Cu2 H2 Pd1 (space group I4/mmm, no. 139) by r²SCAN -> volume 8.8 Å³ per atom
B2 Co1 Ta2 (space group Immm, no. 71) by r²SCAN -> density 13.47 g/cm³, energy above competing phases 31 meV/atom, cohesive energy 7.30 eV/atom, states at Fermi level 0.50 per eV per atom
As2 K4 Zn1 (space group R-3m, no. 166) by GGA-PBEsol -> formation energy -0.42 eV per atom
LiScZr2Se6 (space group P-31m) by r2SCAN with spin-orbit coupling -> split-off energy of the valence edge in r2SCAN 0.449 eV, spin splitting at the valence edge in r2SCAN 0.000 meV, Rashba coefficient of the valence edge in r2SCAN 0.00 eV Å, spin splitting at the conduction edge in r2SCAN 0.000 meV, Rashba coefficient of the conduction edge in r2SCAN 0.00 eV Å
antifluorite lithium sulphide by GGA-PBEsol (remark: without LO-TO splitting) -> highest zone-center phonon frequency 388 cm⁻¹ [expt.: highest zone-centre phonon 373 cm⁻¹ (powder, Raman spectroscopy)]
2H-indium(III) arsenide by r2SCAN+D3(BJ) -> computed band gap 0.18 eV [expt.: InAs (wurtzite, P63mc): band gap 0.48 eV (nanostructure, 10 K, polarized photocurrent spectroscopy)]
Ag1 Cl6 Cs2 Y1 (space group Fm-3m, no. 225) by GGA-PBEsol -> elastic constant C11 44.99 GPa, elastic constant C12 19.80 GPa
alpha′-Ag3In (space group Pm-3m, no. 221) by LDA (remark: doubtful) -> density of states within about 0.2 eV of the Fermi level 0.283 states/eV per atom
Sm4Tl3Si2 (space group Cmmm) by GGA-PBEsol -> energy to lift an f electron into the empty bands, in the Hubbard-I limit 5.5 eV
gamma-palladium dichloride by HSE06+D3 -> formation energy -0.67 eV per atom [expt.: PdCl2 (phase not stated): formation enthalpy -180 kJ/mol (298 K)]
I1 Na1 O6 Sr2 (space group P2_1/c, no. 14) by r²SCAN -> formation energy -1.99 eV per atom
LuTl3 (space group Pm-3m) by PET-OMAD-S (machine-learned potential) -> lowest optical phonon at the zone centre (negative if imaginary) 54.88 cm⁻¹
SrMnO2 (space group Cmcm), double counting: following, kelvin: 600 by PBEsol+DMFT at 600 K -> magnetic ions' share of the states at the poorer edge of that gap 51 %
Al1 Ga2 Sb3 (space group I-4m2, no. 119) by rSCAN -> computed band gap 0.82 eV
Hf1 S4 V1 (space group P2/m, no. 10), two-dimensional structure, 4 ML by PBE+D3(BJ) -> cleavage energy 0.54 J/m²
F1 Sm1 Te1 (space group P4/nmm, no. 129) by r2SCAN+rVV10 -> formation energy -2.93 eV per atom